HfVB4 in Immm by r2SCAN -> unscreened plasma energy of the conduction electrons 5.06 eV, smallest principal Drude plasma energy ħω_p 4.62 eV, first (lowest) plasmon energy 22.13 eV, total solar absorptance of an opaque surface 45 %, fraction of daylight transmitted by a 10-nm-thick film 28 %, width of the hyperbolic region 0.00 eV
B2 TiCo by r2SCAN -> ρ 6.65 g cm⁻³, signed distance to the hull of all other phases (positive above) -78 meV per atom, cohesive energy of the solid 5.11 eV atom⁻¹, density of states at the Fermi energy 0.58 per eV per atom
Ba2ScAg3Sb4 in P-4m2 by r2SCAN+rVV10 -> distance between the nearest silver and antimony atoms 2.77 Å, distance between the nearest scandium and antimony atoms 2.91 Å, distance between the nearest barium and antimony atoms 3.62 Å
BaSiB2Se6 in P1 by r2SCAN -> refractive index for light polarized at θ = 68° from z and φ = 162° from x 2.480, refractive index for light polarized at θ = 71° from z and φ = −100° from x 2.499, refractive index for light polarized at θ = 29° from z and φ = 27° from x 2.577
DyCuSn in P63mc by HSE06 -> intrinsic charge-carrier density (ni, 300 K) 4.5e+20 per cm³, intrinsic charge-carrier density (ni, 600 K) 4.7e+20 per cm³, intrinsic charge-carrier density (ni, 900 K) 5e+20 per cm³
MgSO4 in Cmcm by r2SCAN -> vibrational Helmholtz energy A_vib at 50 K 98 meV per atom, vibrational Helmholtz energy A_vib at 100 K 97 meV per atom, vibrational Helmholtz energy A_vib at 200 K 91 meV per atom, vibrational Helmholtz energy A_vib at 298 K 79 meV per atom, vibrational Helmholtz energy A_vib at 600 K 11 meV per atom, vibrational Helmholtz energy A_vib at 1000 K -128 meV per atom
In6WO12(11-20)/Cs2HgO2(101) junction, fit 2 by r2SCAN+rVV10 with HSE06 band edges -> valence band offset (In6WO12 relative to Cs2HgO2) -0.417 eV, conduction band offset (In6WO12 relative to Cs2HgO2) -0.104 eV
copper(II) aluminate in I-4 by r2SCAN+U -> calculated Eg (direct) 2.06 eV
Cs2RbPO4 in Imm2 by r2SCAN with spin–orbit coupling -> r2SCAN band gap with spin-orbit coupling 3.83 eV
Hg2GeTe4 in I-4, temperature: 300 by Boltzmann equation in PET-MAD, on a structure that the potential relaxed and DFT didn't -> fractional contribution of the wave-like channel to κph at room temperature from the BTE using a machine-learning potential (MLP) 4.66 %, four-phonon scattering fraction for heat-carrying phonons at room temperature (BTE, MLIP) 15.0 %, thermal-conductivity-weighted median phonon mean free path at room temperature from the BTE with a machine-learning interatomic potential 74.5 nm, phonon thermal conductivity along a at room temperature from the BTE with MLIP force constants 1.16 W/(m·K), MLIP-BTE κl ∥ b at room temperature 1.16 W/(m·K), c-axis lattice thermal conductivity at room temperature from the Boltzmann transport equation with a machine-learned potential 0.81 W/(m·K); vs experiment: thermal conductivity = 1 W/(m K) (polycrystal, 323 K, less the electrons' part)
antifluorite diberyllium carbide by AM05 -> B0 205 GPa
KAl2TaO6 in R-3 by PBEsol -> average volume per atom 12.0 A^3/atom
Mg2Pd3Sn3 in P63/mcm by r2SCAN -> reflectivity at 450 nm 63 %, reflectivity at 550 nm 66 %, reflectivity at 633 nm 65 %, reflectivity at 650 nm 65 %
Ba3Hf2O7 in I4/mmm, -0.75% (100) biaxial strain by GW (G0W0 from r2SCAN) -> calculated smallest valence-to-conduction band gap at the same k-point 5.173 eV
Zr3Cu4Si2/AlGaN2(000-1) by r2SCAN -> interfacial energy 0.08 J m⁻²
δ-aluminium oxide hydroxide in Pmn21 by LDA -> rigidity modulus μ of the isotropic aggregate 162 GPa, isotropic Young's modulus 381 GPa, polycrystalline Poisson's ratio ν 0.178, elastic stiffness coefficient c11 438 GPa, elastic stiffness coefficient c12 87.0 GPa, elastic stiffness coefficient c13 96.6 GPa; vs experiment: shear modulus = 145.2 GPa (single crystal, Brillouin scattering)
caesium silver bismuth chloride double perovskite in Fm-3m by HSE06 -> rigidity modulus μ of the isotropic aggregate 8.39 GPa, isotropic Young's modulus 22.5 GPa, polycrystalline Poisson's ratio ν 0.344, elastic stiffness coefficient c11 36.5 GPa, elastic stiffness coefficient c12 18.0 GPa, elastic stiffness coefficient c13 18.0 GPa; vs experiment: C11 = 42.8 GPa (single crystal, 293 K, Brillouin light scattering), C12 = 21.2 GPa (single crystal, 293 K, Brillouin light scattering)
CaMgPd6 in P4/mmm by r2SCAN -> wavelength at the reflectance minimum 480 nm, reflectivity at the dip 50 %
Ca5Pd2Au in I4/mcm, (110) facet, Ca4Pd2-terminated, with Pd beneath and, on the other side, Pd-terminated, with 2 Ca beneath by r2SCAN -> surface energy averaged over both terminations 0.82 J m⁻², mean tensile surface stress τ (in-plane average) 0.2 N/m
Bi2GeO5 in Cmc21, -1.2% [010] uniaxial strain by r2SCAN -> hole conductivity effective mass (directional harmonic mean) 1.514 m_e, total energy per atom referenced to zero strain 0.792 meV per atom, uniaxial stress σ (positive in tension) -1.220 GPa
Zr4Al3C6 in P63/mmc by r2SCAN -> volume-normalised absorption cross-section of a small spherical particle in water over 400–700 nm 12 μm²/μm³, volume-normalised absorption cross-section of a small spherical particle in water over 700–1350 nm 7.5 μm²/μm³
La4Zr3O12 in P1, Zr on La's site, site 1a at 0.56 0.09 0.26, in the growth that favours it most by r2SCAN with HSE06 band edges -> formation energy at the VBM for charge state +1 -3.80 eV, formation energy at the VBM for charge state -1 5.86 eV
Nb3WTi2C6 in P-3m1 by r2SCAN+SOC -> average volume per atom 10.7 A^3/atom
ordered Hg0.75Cd0.25Te in Pmn21, temp. 300 K by r2SCAN+rVV10 -> median phonon MFP for thermal transport 5.4 nm, median group velocity vg of the heat carriers 1.1 km/s, median lifetime of heat-carrying phonons 4.1 ps
CaInUCl6 in P-31c by r2SCAN+U -> E_hull 45 meV per atom, ρ 3.34 g cm⁻³
indium antimonate in P21/c, N_O, Wyckoff 4e, fractional coordinates (0.36, 0.71, 0.67), defect formation energy minimized over allowed chemical potentials by r2SCAN with HSE06 band edges (remark: further charges may be stable) -> defect formation enthalpy with the Fermi energy at midgap 3.27 eV
ErAl3(BO3)4 in R32, holes by r2SCAN with spin–orbit coupling (remark: The holes are so heavy that they may hop rather than move in bands, which the calculation assumes) -> absolute Seebeck coefficient S(T = 300 K) at doping level N = 1e+18 cm⁻³ 811 μV/K, absolute Seebeck coefficient S(T = 300 K) at doping level N = 1e+19 cm⁻³ 613 μV/K, absolute Seebeck coefficient S(T = 300 K) at doping level N = 1e+20 cm⁻³ 414 μV/K, absolute Seebeck coefficient S(T = 300 K) at doping level N = 1e+21 cm⁻³ 214 μV/K
SrAg2O2 in I41/amd by r2SCAN shifted to the HSE06 gap -> refractive index at 589 nm (E ⊥ c) 2.41, refractive index for 589 nm light polarised parallel to the c-axis 2.34
AuBiAs2 in C2/m by r2SCAN -> interband ε2 at 3 eV 13, interband ε2 at 5 eV 6.7
amorphous Al72Zr28 oxynitride with 11% N by r2SCAN with HSE06's shift (remark: a learned potential made the glass) -> calculated band gap energy by the Tauc method 4.612 eV, refractive index at a wavelength of 633 nm 1.912
Ca2CdN2 in I4/mmm by r2SCAN -> enthalpy of formation -0.68 eV atom⁻¹
Sr2MgPt3As4 in P-4m2 by r2SCAN -> interband ε2 at 3 eV 7.6, interband ε2 at 5 eV 7.5